WHgO4 (space group I4_1/amd)
functional: HSE06
calculated electronic band gap: 4.25 eV

AuKF4 (space group Pm-3m)
functional: r2SCAN
ρ: 3.68 g/cc
energy above the convex hull of competing phases: 56 meV per atom
cohesive energy of the solid: 3.21 eV per atom
lab value: AuKF4 (KBrF4 type, I4/mcm): density = 5.07 g/cm³ (powder, X-ray density)

body-centered cubic Li, (111) biaxial strain, ε∥ = -2.25%, ε⊥ = 0
functional: r2SCAN
electronic density of states near the Fermi level (within about 0.2 eV): 0.434 states/eV per atom
⟨vF⟩: 9.254 10⁵ m/s
directionally averaged bare plasma frequency: 7.066 eV
Drude ħω_p (ab-plane component): 7.098 eV
bare c-axis plasma frequency ωp,c: 7.004 eV
(ρλ)_avg over directions: 9.369 10⁻¹⁶ Ω m²
lab value: unstrained Li (Im-3m): plasma energy = 6.4 eV (by fitting optical data), plasma energy = 6.4 eV (Drude fit to optical data)

RuCa2O3I (space group Cmcm), double counting: following, kelvin: 600
functional: PBEsol+DMFT at 600 K, paramagnetic
paramagnetic bandgap Eg calculated with DMFT: 0.0 eV
largest long-lived local moment along one axis in paramagnetic DMFT: 0.9 Bohr magnetons
maximum instantaneous local moment along a single axis (DMFT): 1.40 Bohr magnetons

Ga3Ni2Sb (space group R-3m)
functional: r2SCAN
ρ: 7.19 g/cc
energy above the convex hull of competing phases: 64 meV per atom
cohesive energy of the solid: 3.70 eV per atom
DOS at the Fermi level: 0.34 per eV per atom

Nb4Hg2O5 (space group P4/mmm)
functional: r2SCAN
mean atomic volume: 15.7 Å^3/atom

NbScGe (space group P4/nmm)
functional: r2SCAN
remark: the magnetic order is undecided
maximum atomic magnetic moment μ_max: 0.26 Bohr magnetons
spontaneous magnetization: 0.12 T
magnitude of the spin polarisation of the Fermi-level density of states: 25 %
min(E_non-FM) − EFM: 1 meV per magnetic atom

B20 CoSi (space group P213), no spin
functional: r2SCAN
bulk modulus K: 247 GPa
lab value: CoSi (P213): bulk modulus = 207 GPa

VTmO4 (space group I4_1/a), Si at the vanadium position
functional: r2SCAN, against HSE06's band edges
remark: 4f levels left out
depth ΔE of the deepest defect level from the closer of Ec and Ev: 1.21 eV
acceptor level above the VBM: 1.21 eV
classical capture barrier: 0.89 eV

TaHfSi2 (space group R-3m)
functional: PBEsol
mean atomic volume: 17.6 Å^3/atom

Ti2WZrC4 (space group I-4m2)
functional: PBE
remark: doubtful: it includes the strain energy of another functional's geometry
E_form: -0.66 eV per atom

LuScB2O6 (space group P-31c)
functional: PBE
total magnetic moment per atom: 0.00 Bohr magnetons per atom

InMg2AgS4 (space group Cm)
functional: r2SCAN
mean atomic volume: 23.6 Å^3/atom

AgSbP2S6 (space group P21)
functional: r2SCAN
remark: without LO-TO splitting
top zone-centre optical mode: 636 cm-1

10 µm of 2H-C, doped to 5e15 cm⁻³
functional: VASP (mBJ)
remark: an upper limit
tunneling current density at breakdown (log10): -20 A/cm²

Mn3CdO4 (space group P6_3mc)
functional: r2SCAN+U
ρ: 5.04 g/cc
energy above the convex hull of competing phases: 34 meV per atom

SnPdU (space group P6_3/mmc)
functional: r2SCAN
ρ: 12.26 g/cc
energy above the convex hull of competing phases: -68 meV per atom
cohesive energy of the solid: 4.83 eV per atom
DOS at the Fermi level: 0.46 per eV per atom

TlK2AsS3 (space group Cm)
functional: r2SCAN+rVV10
calculated electronic band gap: 2.27 eV

Ga5PAs2Sb2 (space group R3m)
functional: PBE
unit-cell edge length a: 4.163 Å
lattice parameter c: 51.08 Å
ρ: 5.023 g/cc
average nearest-neighbor distance: 2.496 Å
min. As–1NN distance: 2.481 Å
longest As–X distance (X = first-shell neighbor): 2.532 Å

IrFe2 (space group I4/mmm)
functional: r2SCAN
energy above the convex hull of competing phases: 10 meV per atom

TcTiSi (space group P-62m)
functional: r2SCAN
total magnetic moment per atom: 0.00 Bohr magnetons per atom

Pt4Sc3Ge4 (space group Immm)
functional: r2SCAN
E_form: -0.97 eV per atom

PbHfO3 (space group Pm-3m), on the lattice of PbTiO3
functional: mBJ
calculated lowest direct bandgap: 3.583 eV
lab value: unstrained PbHfO3 (perovskite, Pbam): band gap = 3.4 eV (optical measurement)

wurtzite CdTe (space group P63mc)
functional: HSE06@PBE
calculated electronic band gap: 1.50 eV
lab value: CdTe (P63mc): band gap = 1.47 eV (film, UV-Vis absorption)